Experimental results

LuCrO4 (I41/amd, Z = 4, diffraction) by measurement -> cell volume 306.1 Å³, or 12.76 Å³ per atom
LaPd3S4 (cubic NaPt3O4 type, Pm-3n, 16 atoms per cell, single crystal, 213 K, single-crystal X-ray diffraction) by measurement -> cell volume 305.3 Å³, or 19.08 Å³ per atom
AgSb2F12 (P-1, Z = 1, diffraction) by measurement -> cell volume 219.7 Å³, or 14.65 Å³ per atom
H3C3BrN2 (P21/c, Z = 4, 200 K, diffraction) by measurement -> cell volume 465.7 Å³, or 12.94 Å³ per atom
Li2La2Ge3 (Cmcm, 28 atoms per cell, 200 K, diffraction) by measurement -> cell volume 603.4 Å³, or 21.55 Å³ per atom
PH17C4S2N8O4 (P-1, 72 atoms per cell, 295 K, diffraction) by measurement -> cell volume 698.1 Å³, or 9.70 Å³ per atom
GdRh3C (cubic perovskite, Pm-3m, Z = 1, 300 K, powder XRD) by measurement -> cell volume 71.07 Å³, or 14.21 Å³ per atom
CHON2 (Pbca, Z = 16, 296 K, diffraction) by measurement -> cell volume 825.7 Å³, or 10.32 Å³ per atom
Pr4Se3O4 (Amm2, Z = 2, 293 K, diffraction) by measurement -> cell volume 442.5 Å³, or 20.11 Å³ per atom
C9H6CrO3 (P21/m, 38 atoms per cell, 100 K, diffraction) by measurement -> cell volume 421.9 Å³, or 11.10 Å³ per atom
RbIO4 (scheelite type, I41/a, 24 atoms per cell) by measurement -> cell volume 449.1 Å³, or 18.71 Å³ per atom
Rb2Cr4CuH4O16 (P-1, Z = 1, diffraction) by measurement -> cell volume 380.8 Å³, or 14.11 Å³ per atom
VTeH9C3NO5 (P21/c, 80 atoms per cell, 100 K, diffraction) by measurement -> cell volume 768.2 Å³, or 9.60 Å³ per atom
ZrW2 (Fd-3m, 24 atoms per cell, diffraction) by measurement -> cell volume 444.2 Å³, or 18.51 Å³ per atom
NiAs (nickeline, P63/mmc, Z = 2) by measurement -> cell volume 56.28 Å³, or 14.07 Å³ per atom
SiNi3Mo2 (P63/mmc, Z = 2) by measurement -> cell volume 147.8 Å³, or 12.31 Å³ per atom
BaMnF4 (Cmc21, 24 atoms per cell, 296 K, diffraction) by measurement -> cell volume 387 Å³, or 16.13 Å³ per atom
Mn3O4 (I41/amd, 28 atoms per cell, diffraction) by measurement -> cell volume 314.1 Å³, or 11.22 Å³ per atom
Cs3SbSe3 (P213, Z = 4, diffraction) by measurement -> cell volume 1188 Å³, or 42.44 Å³ per atom
ZrC (fcc, Fm-3m, 8 atoms per cell, arc-melted, 14.0 wt% C overall (excess carbon), <0.4 wt% O) by measurement -> cell volume 103.8 Å³, or 12.97 Å³ per atom
Be2Mn (MgZn2 type (C14), P63/mmc, Z = 4) by measurement -> cell volume 107.8 Å³, or 8.98 Å³ per atom
Na3FeSe3 (P21/c, 28 atoms per cell, diffraction) by measurement -> cell volume 699.5 Å³, or 24.98 Å³ per atom
Pr2Fe17 (rhombohedral, R-3m, hexagonal axes, Z = 3, single crystal) by measurement -> cell volume 795.6 Å³, or 13.96 Å³ per atom
EuTl2Pd (Cmcm, 16 atoms per cell, diffraction) by measurement -> cell volume 392.8 Å³, or 24.55 Å³ per atom
U(HO2)2 (Cmce, Z = 4, single crystal, single-crystal X-ray diffraction) by measurement -> cell volume 300.1 Å³, or 10.72 Å³ per atom
MgSiO3 (Pbcn, 40 atoms per cell, diffraction) by measurement -> cell volume 447.5 Å³, or 11.19 Å³ per atom
CH3ON5 (Pbca, Z = 8, 298 K, diffraction) by measurement -> cell volume 747.8 Å³, or 9.35 Å³ per atom
Sr3CePC3O13 (R3m, hexagonal axes, 63 atoms per cell, diffraction) by measurement -> cell volume 811.4 Å³, or 12.88 Å³ per atom
Mg (hcp, P63/mmc, 2 atoms per cell, 298 K) by measurement -> cell volume 46.11 Å³, or 23.06 Å³ per atom
C4H5NO3 (P-1, Z = 2, 90 K, diffraction) by measurement -> cell volume 237.1 Å³, or 9.12 Å³ per atom
Hg3S2F2 (I213, 28 atoms per cell) by measurement -> cell volume 539.4 Å³, or 19.26 Å³ per atom
AgCl (Fm-3m, Z = 4) by measurement -> cell volume 170 Å³, or 21.25 Å³ per atom